| Element | Electron affinity (eV) |
|---|---|
| krypton | unbound |
| yttrium | 0.31 |
| calcium | 0.025 |
| platinum | 2.13 |
| bromine | 3.36 |
| neon | unbound |